r²SCAN+U fit to orders, Monte Carlo run on BaCoO2 (space group P3_121, #152), transition: Néel finished: Néel temperature by the fit to orders = 176 K [measured: Néel temperature 335 K (by magnetic susceptibility, on a powder)]
r²SCAN fit to orders, Monte Carlo run on LiMnAs (space group F-43m, #216), transition: Néel finished: Néel temperature by the fit to orders = 125 K [measured: LiMnAs (P4/nmm): Néel temperature 374 K]
r²SCAN fit to orders, Monte Carlo run on iron oxyfluoride (FeOF) (space group Pmn2_1, #31), transition: Néel finished: Néel temperature by the fit to orders = 569 K [measured: FeOF (rutile, P42/mnm): Néel temperature 315 K (approximate, Mössbauer)]
r²SCAN+U+rVV10 fit to orders, Monte Carlo run on TiVCl4 (space group P2/c, #13), transition: Néel finished: Néel temperature by the fit to orders = 241 K
r²SCAN+U+rVV10 fit to orders, Monte Carlo run on Rb2NiCoCl6 (space group P4/mmm, #123), transition: Néel finished: Néel temperature by the fit to orders = 272 K
r²SCAN+U+rVV10 fit to orders, Monte Carlo run on CsMnCl4 (space group P4/mbm, #127) finished: Néel temperature by the fit to orders = 242 K
r²SCAN fit to orders, Monte Carlo run on K2HgPdF6 (space group Fm-3m, #225), transition: Néel finished: Néel temperature by the fit to orders = 64 K
r²SCAN+U fit to orders, Monte Carlo run on Ba2CoF6 (space group I4/mmm, #139) finished: Néel temperature by the fit to orders = 57 K